Calculated properties

## (401̄) Co₂PdNb₄Se₁₂ surface (C2/m), top layer half a plane of Se, then Se (out of PdSe₂), Se, Co, Nb, Nb, Se, 2 Se, Se, PdSe (out of PdSe₂), Se, half a plane of Se and Se
r²SCAN+rVV10 results
mean in-plane tensile surface stress: 0.1 N/m

## Mg2Hf4Zr (Cmmm)
r2SCAN results
DOS(EF) (with SOC): 0.81 per eV per atom
SOC-corrected cohesive energy: 4.65 eV/atom

## Cs₂URe₃O₁₂ (R3̄m)
r²SCAN+U results
U magnetic moment: 0.07 Bohr magnetons
Re magnetic moment: 0.39 Bohr magnetons

## interface of Al₀.₆₈₇₅Ga₀.₃₁₂₅As₀.₈₇₅Sb₀.₁₂₅ with Al₀.₁₈₇₅Ga₀.₈₁₂₅As on GaAs(001)
HSE06 + spin-orbit coupling results
CBO (second layer − the first layer): -0.0702 eV
VBO (first layer − the second layer): -0.0217 eV
calculated bandgap of the first layer: 1.63 eV
calculated bandgap of the second layer: 1.53 eV

## AgInGeSe₄ (I4̄), under uniaxial strain of +1.5% in the [001] direction, other dimensions fixed
DD-r²SCANH results
calculated energy band gap: 2.11 eV
experimental value: unstrained AgInGeSe4 (tetragonal): band gap = 1.58 eV

## ordered Hf₀.₂₅Zr₀.₇₅O₂ (P1̄), neutral Zr-site vacancy (V_Zr), 2i site at (0.22, 0.71, 0.52), Zr-rich conditions
r2SCAN results
change in net magnetisation: 0.0 Bohr magnetons

## HfAuN (R3̄m), Ag replacing Au (Ag_Au), 1 out of 8
PBEsol+SOC results
energy of substitution: 0.49 eV

## HfPd9Bi2 (P4/mmm)
r2SCAN results
modulus of elasticity in shear: 41.7 GPa
Young's modulus E: 114 GPa
Poisson's ratio: 0.37
ρ: 12.8 g cm⁻³
bulk modulus: 150 GPa
Ranganathan–Ostoja-Starzewski anisotropy index: 0.28

## cadmium orthosilicate (Fddd)
B3LYP results
bulk modulus B: 114 GPa
experimental value: bulk modulus = 119.5 GPa (by diffraction, on a single crystal)

## Sr₃Ca₂Pt₂ (C2/c)
r2SCAN results
mean net atomic charge of Sr from Bader analysis: 1.14 e
mean net atomic charge of Ca from Bader analysis: 1.04 e
mean net atomic charge of Pt from Bader analysis: -2.75 e

## SrMo₂Si₂C (P4/mmm)
r2SCAN results
Re(ε) at 633 nm: 3.9
imaginary part of the dielectric constant at a wavelength of 633 nm: 24

## WRu₃ (P4/mmm)
r2SCAN results
formation energy per atom: 0.12 eV/atom

## TiCoRhSn (F4̄3m)
r2SCAN results
plasma energy ħω_p: 1.32 eV
vF,rms: 2.34 ×10⁵ m/s
product of electrical resistivity ρ and carrier mean free path λ: 67.5 ×10⁻¹⁶ Ω m²
transport spin polarization Pt: 100 %

## In₂Se₃(101̄0) (P6₁)/GeO₂(101̄1) (P3₁21) interface
r²SCAN+rVV10 with HSE06 band edges results
VBO (film − the substrate): 2.91 eV
CBO (film − the substrate): -0.65 eV

## MnFe₃Pd₁₂ (P4/mmm)
r2SCAN results
stiffness coefficient c11: 238 GPa
stiffness coefficient c12: 153 GPa
stiffness coefficient c13: 152 GPa
stiffness coefficient c33: 238 GPa
stiffness coefficient c44: 94.5 GPa
stiffness coefficient c66: 95.2 GPa

## AlB4N5 (R3m), at 5 GPa
PBEsol results
lowest ω_opt(Γ) (< 0 if imaginary): 171.9 cm^-1
average lattice thermal conductivity at 300 K: 222.7 W/(m·K)
in-plane (⊥ c) lattice thermal conductivity at 300 K: 293.0 W/(m·K)
mean κ_lat of the monoisotopic crystal at T = 300 K: 272.1 W/(m·K)

## SrGa2Si2O8 (P21/c), Sr vacancy
HSE06 results
remark: further charges may be stable
trap level Et − Ev (0/−): 0.84 eV
trap depth Ec − Et (0/−): 5.13 eV
trap level Et − Ev (−/2−): 1.47 eV
trap depth Ec − Et (−/2−): 4.49 eV

## dysprosium oxysulfate (C2/c), electrons as charge carriers
HSE06 results
peak relaxation-time-normalized power factor at 300 K: 5.1 ×10¹⁰ W/(m K² s)
peak relaxation-time-normalized power factor at 600 K: 14 ×10¹⁰ W/(m K² s)
peak relaxation-time-normalized power factor at 900 K: 21 ×10¹⁰ W/(m K² s)

## TaMo₃ (Imma)
r2SCAN results
Re(ε) at 633 nm: -2.1
imaginary part of the dielectric constant at a wavelength of 633 nm: 28

## CrB-type HfPt
BEEF-vdW results
formation energy per atom: -1.07 eV/atom
experimental value: formation enthalpy = -226 kJ/mol (experimental value quoted from Gachon et al.)

## rutile germanium(IV) oxide (P4₂/mnm), migration of the La_Ge–V_Ge pair, charge state -5
HSE06 results
migration energy along [0 0 1]: 2.70 eV
highest TS energy among impurity hops: 1.24 eV

## Ba5O4(OH)2 (P-3m1)
HSE06 results
calculated energy band gap: 3.66 eV

## ordered Ta₀.₅Nb₀.₅RhSn (Pm)
r2SCAN results
stiffness coefficient c46: 0.0 GPa

## CsTl₂UCl₆ (R3)
r²SCAN+U results
distance between the nearest uranium and chlorine atoms: 2.77 angstrom
distance between the nearest thallium and chlorine atoms: 3.14 angstrom
distance between the nearest cesium and chlorine atoms: 3.40 angstrom